DFT results

the Hubbard-I limit (on PBEsol, with multiplets scaled to measurement) predicts that double perovskite Ba₂TmNbO₆ has a f-ion valence in the Hubbard-I approximation of 3 and a Hubbard-I excitation energy for fⁿ → fⁿ⁺¹ + valence-band hole of 5.5 eV.
r2SCAN predicts that the 119Sn Mössbauer spectrum of CePtSn [Pnma] has a chemical isomer shift of tin relative to SnO₂ or CaSnO₃ of 1.73 mm/s, a Sn Mössbauer ΔEQ of -0.73 mm/s, a Vzz(Sn) of 8.75 ×10²¹ V/m² and an electric field gradient asymmetry η at the tin nucleus of 0.15.